Formula	Space group	Method	Calculated band-gap energy [eV]	experiment
(PHICl)(PHI2)	P1, no. 1	HSE06	2.86	-
NaCl-type RbH	-	GW (G0W0 from PBE)	5.22	band gap = 4.91 eV (powder, optical transmission)